Computed values

Compound & Symmetry & System & Theory & Remark & Result & measured \\
\hline
TiRu$_{2}$O$_{7}$ & P2$_{1}$/c & - & r2SCAN+rVV10 & - & heat of formation -1.8 eV/atom & - \\
cadmium metaphosphate & C2/c & - & DFT (r2SCAN) & - & elastic modulus c$_{44}$ 52.1 GPa; elastic modulus c$_{55}$ 24.5 GPa; elastic modulus c$_{66}$ 21.7 GPa; elastic modulus c$_{15}$ 11.3 GPa; elastic modulus c$_{25}$ -3.8 GPa; elastic modulus c$_{35}$ -6.2 GPa & - \\
dilead trioxide & R$\bar{3}$ & at 300 kelvin & r2SCAN+rVV10 & - & lattice contribution to the thermal conductivity 3.6 W/mK; lattice contribution to thermal conductivity in the isotopically pure limit 3.6 W/mK; phonon thermal conductivity κ$_{ph}$ in grains of size 100 nm 2.4 W/mK; lattice thermal diffusivity 1.7 mm²/s; C$_{V}$/V 2.10 MJ/(m³ K); C$_{v}$-weighted anharmonic phonon linewidth as % of frequency 2.5 & - \\
KTbGeS$_{4}$ & P2$_{1}$ & - & r2SCAN+rVV10 and r2SCAN & signs depend on the cell's orientation & piezoelectric stress coefficient e$_{14}$ -0.01 C/m²; piezoelectric stress coefficient e$_{16}$ -0.07 C/m²; piezoelectric stress coefficient e$_{21}$ 0.13 C/m²; piezoelectric stress coefficient e$_{22}$ 0.29 C/m²; piezoelectric stress coefficient e$_{23}$ -0.12 C/m²; piezoelectric stress coefficient e$_{25}$ 0.00 C/m² & - \\
KCaPrBr$_{6}$ & P$\bar{3}$1c & - & hybrid DFT (HSE06) & 4f levels left out & theoretical electronic band gap 5.4 eV & - \\
Pt4Zn3Al & I4/mmm & - & DFT (r2SCAN) & - & V/N 14 Å³/atom & - \\
B2NSb & - & sheet & PBE0@PBE & - & theoretical minimum direct band gap 1.544 eV & - \\
ZrZnAlGe & Pmmm & - & DFT (r2SCAN) & - & theoretical electronic band gap 0.0 eV & - \\
HfCoC & P$\bar{6}$2m & - & DFT (r2SCAN) & - & Bader partial charge averaged over Hf sites 1.77 e; Bader partial charge averaged over Co sites -0.11 e; Bader partial charge averaged over C sites -1.67 e & - \\
Zr2InN & P63/mmc & - & DFT (r2SCAN) & - & mean CLTE (1000 K) 9.4 ×10⁻⁶ K⁻¹; mean CLTE (1300 K) 9.5 ×10⁻⁶ K⁻¹ & - \\
zinc aluminum selenide & I$\bar{4}$2m & - & hybrid DFT (HSE06) & - & theoretical electronic band gap 3.1 eV & ZnAl2Se4 (I-4): band gap 3.52 eV (13 K, optical energy gap) \\
Sr(H$_{2}$SO$_{4}$)(HSO$_{4}$)$_{2}$ & P$\bar{1}$ & - & r2SCAN+rVV10 & - & elastic modulus c$_{11}$ 61.1 GPa; elastic modulus c$_{12}$ 30.9 GPa; elastic modulus c$_{13}$ 15.4 GPa; elastic modulus c$_{22}$ 41.5 GPa; elastic modulus c$_{23}$ 11.1 GPa; elastic modulus c$_{33}$ 27.3 GPa & - \\
Ru$_{2}$Ge & Pnma & - & DFT (r2SCAN) & - & color coordinate L* 83; color coordinate a* -1; b* coordinate in CIELAB colour space 3; CIELAB chroma C* 3 & - \\
Ca$_{5}$Al$_{2}$Sb$_{6}$ & Pbam & Se at the Sb position ($\mathrm{Se_{Sb}}$), Wyck. 4h, x/a = 0.16, y/b = 0.09, z/c = 0.5, allowed chemical potentials that minimize the defect's E$_{f}$ & r2SCAN+rVV10 with HSE06 band edges & further charges may be stable & formation energy at the VBM for charge state +1 0.69 eV; formation energy at the VBM for charge state -1 2.03 eV & - \\
CaBr$_{2}$·6H$_{2}$O & P321 & - & r2SCAN+rVV10 & - & vibrational free energy at 50 K 197 meV atom⁻¹; vibrational free energy at 100 K 195 meV atom⁻¹; vibrational free energy at 200 K 187 meV atom⁻¹; vibrational free energy at 298 K 172 meV atom⁻¹; vibrational free energy at 600 K 101 meV atom⁻¹; vibrational free energy at 1000 K -35 meV atom⁻¹ & - \\
barium metavanadate & C2/m & - & DFT (r2SCAN) & - & effective mass of electrons 15.00 m₀ & - \\